Al
Electron affinity: 0.43 eV

Si
Electron affinity: 1.39 eV

P
Electron affinity: 0.75 eV

S
Electron affinity: 2.08 eV

Cl
Electron affinity: 3.61 eV

Ar
Electron affinity: no stable anion